Laboratory data

Task: give the experimental result for BP (zinc blende, F-43m, Z = 4, single crystal, 300 K, single-crystal XRD).
Answer: unit cell volume 93.57 Å³

Task: give the experimental result for V (bcc, Im-3m, 2 atoms per cell).
Answer: unit cell volume 28.07 Å³

Task: give the experimental result for CeRh2Ge2 (CeAl2Ga2 type, I4/mmm, 10 atoms per cell).
Answer: unit cell volume 180.6 Å³

Task: give the experimental result for Rb2TiI6O18 (R-3, hexagonal axes, 81 atoms per cell, 296 K, diffraction).
Answer: unit cell volume 1281 Å³